DFT results

formula & symmetry & experiment & method & K$_{0}$ [GPa] \\
\hline
VSnSb & Fddd & - & r2SCAN & 73 \\
orthorhombic intermetallic La$_{2}$Os & Pnma, #62 & - & r2SCAN & 58 \\
orthorhombic intermetallic MgIr$_{6}$Ga$_{5}$ & Cmmm, #65 & - & r2SCAN & 234 \\
orthorhombic molybdenum niobium tantalum carbide MoNb$_{2}$TaC$_{4}$ & Pmmm, #47 & - & PBEsol & 335 \\
MnAgIn2Te4 & I-42m & - & PBEsol & 38 \\
rhombohedral titanium tungsten carbide TiWC$_{2}$ & R3m, #160 & - & r2SCAN & 332 \\
alpha-chromium oxide hydroxide & R3m, #160 & CrO(OH) (Pmn21): bulk modulus 191 GPa (300 K, synchrotron X-ray diffraction to 6.2 GPa) & r2SCAN+U+rVV10 & 130 \\
monoclinic lithium lead manganese oxide Li$_{4}$PbMnO$_{6}$ & C2/c, #15 & - & r2SCAN+U & 95 \\
trigonal intermetallic Y$_{3}$In$_{2}$Ag & P$\bar{3}$m1, #164 & - & PET-OMAD-S (machine-learned potential) & 61 \\
tetragonal intermetallic TiIr$_{4}$Al$_{3}$ & I4/mmm, #139 & - & r2SCAN & 249 \\
rhombohedral ordered Mg$_{2}$Sn$_{0.5}$Ge$_{0.5}$ & R$\bar{3}$m, #166 & - & r2SCAN & 50 \\
orthorhombic lanthanum monoxide (LaO) & Fddd, #70 & - & r2SCAN+rVV10 & 59 \\
monoclinic lanthanum gadolinium oxide La$_{13}$Gd$_{3}$O$_{24}$ & C2, #5 & - & r2SCAN & 122 \\
Ir4Ag2B3 & Amm2 & - & r2SCAN & 221 \\
C6H6CoN8O4 & C2/c & - & r2SCAN+rVV10 & 30 \\
L12 triiron aluminide & - & Fe3Al (Fm-3m): bulk modulus 147 GPa (sound velocities) & MACE-MPA-0 (machine-learned potential) & 166 \\
hexagonal europium(III) hydroxide (Eu(OH)$_{3}$) & P6$_{3}$/m, #176 & - & r2SCAN & 74 \\
tetragonal cadmium manganite (CdMn$_{2}$O$_{4}$) & I4$_{1}$/amd, #141 & - & r2SCAN+U & 132 \\
TmNi2Si2 & I4/mmm & - & r2SCAN & 153 \\
orthorhombic HgCu$_{2}$GeTe$_{2}$Se$_{2}$ & Fmm2, #42 & - & r2SCAN+rVV10 & 59 \\
tetragonal intermetallic Zr$_{2}$Rh$_{2}$Sn & P4/mbm, #127 & - & r2SCAN & 158 \\
orthorhombic titanium nickel oxide Ti$_{3}$NiO & Cmcm, #63 & - & r2SCAN & 188 \\
monoclinic thulium cobalt silicide Tm$_{2}$Co$_{3}$Si$_{5}$ & C2/c, #15 & - & r2SCAN & 155 \\
orthorhombic niobium vanadium boride NbV$_{2}$B$_{4}$ & Immm, #71 & - & r2SCAN & 291 \\